Simulation summary

Compound, Symmetry, experiment, Theory, Remark, Result
NdPO4, P21/c, "shear modulus = 63 GPa (polycrystal), Young's modulus = 164 GPa (polycrystal)", PBE0, -, shear modulus (isotropic average) 60.4 GPa; effective isotropic Young modulus Y 156 GPa; isotropic Poisson's ratio 0.287; elastic modulus C11 261 GPa; elastic modulus C12 72.7 GPa; elastic modulus C13 77.8 GPa
AgAuTa2S4, P-3m1, -, r²SCAN, -, product of resistivity and electron mean free path along the least favourable axis 128 ×10⁻¹⁶ Ω m²
HfMn, Pm-3m, -, r²SCAN, -, bulk modulus B 67 GPa
SeS2, C2, -, r²SCAN and r²SCAN+rVV10, signs depend on the cell's orientation, Pockels coefficient r22 -0.93 pm/V; Pockels coefficient r61 -0.48 pm/V
LaInAl3, Imma, -, r²SCAN, -, product of resistivity and electron mean free path along the least favourable axis 26.2 ×10⁻¹⁶ Ω m²
Sr3TeSe2, Immm, -, r²SCAN+rVV10, -, number of electrons in occupied 5s states per Te atom 1.8; occupied Te 5s band center relative to the valence band maximum -9.66 eV; number of electrons in occupied 5p states per Te atom 5.5; occupied Te 5p band center relative to the valence band maximum -1.21 eV; number of electrons in occupied 4p states per Se atom 5.5; occupied Se 4p band center relative to the valence band maximum -1.48 eV
Al5Si, Cmmm, -, GGA-PBEsol, -, average volume per atom 15.8 Å³ per atom
Ti2PdCuGa4, Amm2, -, GGA-PBEsol, -, electronic density of states near the Fermi level (within about 0.2 eV) 0.592 states/eV per atom